DFT results

## La-Ga-Sn compound La3GaSn6 in Cmmm
r2SCAN results
mean atomic volume: 28.2 Å³ per atom

## MgCdPt2O6 (magnesium cadmium platinum oxide) in R3
r2SCAN results
mean atomic volume: 11.2 Å³ per atom

## B2 WMo
optB88-vdW results
mean atomic volume: 15.9 Å³ per atom

## Sc-Ni-Pt compound Sc6NiPt5 in Cmmm
r2SCAN results
mean atomic volume: 17.4 Å³ per atom

## Y2Mo2O7 pyrochlore, biaxially strained by -1% in the (001) plane
MACE-MPA-0 (machine-learned potential) results
mean atomic volume: 12.6 Å³ per atom
measured: unstrained Y2Mo2O7 (Fd-3m): volume = 12.17 Å³/atom (diffraction)

## Ba-Co-In compound Ba2CoIn in R3m
HSE06 results
mean atomic volume: 39.9 Å³ per atom

## Ba2FeNbO6 in Fm-3m
r2SCAN results
mean atomic volume: 13.4 Å³ per atom

## WPt5 in P-62m
HSE06 results
mean atomic volume: 15.1 Å³ per atom